Simulation summary

When the (Al_{Zr} + Si_{Hf}) complex in ordered Hf0.5Zr0.5O2 in Pc (an ordered alloy) is calculated with PBE0, the transition level above valence band (0/-1) is 1.50 eV.
We ran r2SCAN+rVV10 on monoclinic TiNaCsTe3 in C2/c and found that its field gradient Vzz (Cs) is -3.57 ×10²¹ V/m², its field gradient's asymmetry (Cs) is 0.89, its quadrupole coupling size (Cs) is 0.296 MHz, its highest NQR line (Cs) is 0.058 MHz, its field gradient Vzz (Na) is 0.17 ×10²¹ V/m² and its field gradient's asymmetry (Na) is 0.07.
When orthorhombic H5NCl2 in Imm2 (+1.8% shear strain between [010] and [001]) is calculated with HSE06+BSE, the binding energy of the lowest direct exciton is 1.193 eV, the energy of the lowest bright exciton is 5.680 eV and the refractive index at 589 nm with excitons is 1.685.
When LiNbO3-type SnMnO3 is calculated with r2SCAN+U, the volume is 12 Å³ per atom. In experiments on SnMnO3 (R-3), the volume is 12.02 Å³/atom (diffraction).
We ran r²SCAN on monoclinic Pd3Sr2Si2 in C2/m and found that its nearest neighbours (Pd–Si) is 2.39 Å and its nearest neighbours (Sr–Si) is 3.17 Å.
When the point defect Al_{Mg} in triclinic MgMoO4·H2O in P-1 is calculated with r2SCAN with HSE06 band edges (remark: further charges may be stable), the transition level above valence band (+1/0) is 4.87 eV and the transition level below conduction band (+1/0) is 0.82 eV.
We ran HSE on cubic CaSrRaSeO6 in F-43m and found that its theoretical band gap is 4.2 eV.
We ran r²SCAN on tetragonal ZnRh2Fe in P4/mmm and found that its resistivity times mean free path along worst axis is 26.1 ×10⁻¹⁶ Ω m² and its spin polarisation of current is 41 %.
When baddeleyite-type TiO2 in P21/c is calculated with PBEsol+DMFT, the largest lasting moment of a d shell in the paramagnet is 0.000 μB and the largest instantaneous moment of a d shell is 1.163 μB.
When triclinic UCrCsS4 in P-1 is calculated with r2SCAN+rVV10, the electron mass (at 9° from [1−10]) is 2.3 m_e, the electron mass (at 10° from [110]) is 5.0 m_e and the electron mass (at 3° from the normal to the ab plane) is 15 m_e.
When the (Mg_{Si} + V_{O}) complex in α-quartz SiO2 is calculated with PBE0, the transition level above valence band (+1/0) is 1.71 eV, the transition level above valence band (0/-1) is 5.34 eV and the transition level above valence band (-1/-2) is 5.67 eV.
We ran r²SCAN on tetragonal Zr3SiO8 in I-42m and found that its gap slope with pressure is 8.6 meV/GPa, its theoretical gap slope with log volume is -1.96 eV, its theoretical least direct gap slope with log volume is -3.82 eV and its hydrostatic bulk modulus is 227 GPa.
We ran r²SCAN on monoclinic AuK2PO4 in P21/m (at 300 K) and found that its lattice thermal conductivity within one 100 nm grain (a) is 0.66 W/(m K) and its lattice thermal conductivity within one 100 nm grain (b) is 1.0 W/(m K).
When orthorhombic BiAsTe in Pnma is calculated with GGA-PBEsol, the volume is 28 Å³ per atom.
When holes in the valence band of orthorhombic La2BaO4 in Cmcm is calculated with r2SCAN + SOC, the Seebeck coefficient at 600 K (doping 1e+18 per cm³) is 786 μV/K, the Seebeck coefficient at 600 K (doping 1e+19 per cm³) is 588 μV/K, the Seebeck coefficient at 600 K (doping 1e+20 per cm³) is 390 μV/K and the Seebeck coefficient at 600 K (doping 1e+21 per cm³) is 192 μV/K.
When cubic AuPdHf2 in Fm-3m is calculated with r²SCAN, the density is 14.61 g/cm³, the mean distance to the nearest neighbour is 2.899 Å, the lattice constant a is 6.696 Å and the mean distance from the Hf site to its 8 nearest neighbours is 2.899 Å.
When CdCN3H6I3 in Cc is calculated with r2SCAN+rVV10 shifted to the HSE06 gap, the refractive index at 589 nm (nearly perpendicular to the bc plane) is 1.90, the refractive index at 589 nm (at 4° from c) is 1.94 and the refractive index at 589 nm (along b) is 1.99.
We ran r²SCAN on orthorhombic Au2Pd2Ba3Ge4 in Immm and found that its absorption of a small sphere in water (400 to 700 nm) is 24 μm²/μm³ and its absorption of a small sphere in water (700 to 1350 nm) is 6.8 μm²/μm³.
When trigonal VSrKF6 in P-31c is calculated with r2SCAN+U shifted to the HSE06 gap, the refractive index at long wavelengths is 1.42, the electronic permittivity is 2.01, the refractive index at 589 nm is 1.43, the birefringence at long wavelengths is 0.030, the birefringence at 589 nm is 0.031 and the Abbe number is 82.
When CaTiCl5 in C2/c is calculated with HISS, the theoretical band gap is 4.2 eV.
When tetragonal Ru3MoSi2 in P4/mmm is calculated with GGA-PBEsol, the density of states within about 0.2 eV of the Fermi level is 0.419 states/eV per atom, the shear modulus (Hill average) is 138.9 GPa, the Young's modulus (Hill average) is 359.6 GPa, the elastic constant C11 is 535.9 GPa, the elastic constant C12 is 138.9 GPa and the elastic constant C13 is 203.3 GPa.
We ran r2SCAN+rVV10 with HSE06 band edges on Fm-3m LiBr(100) on P-43m Cu3TaS4(100) and found that its valence offset (film less substrate) is -1.31 eV and its conduction offset (film less substrate) is 1.98 eV.
When Co3Ag4Cu in P2/m (+1.5% biaxial strain in the (001) plane) is calculated with GGA-PBEsol, the lattice constant a is 4.805 Å, the lattice constant b is 2.689 Å, the lattice constant c is 8.711 Å, the density is 9.932 g/cm³, the mean distance to the nearest neighbour is 2.569 Å and the shortest distance from Co to its first shell of neighbours is 2.452 Å.
We ran r2SCAN+rVV10 on monoclinic Ag3TeSe2 in P21/m and found that its formation energy is 0.0 eV per atom.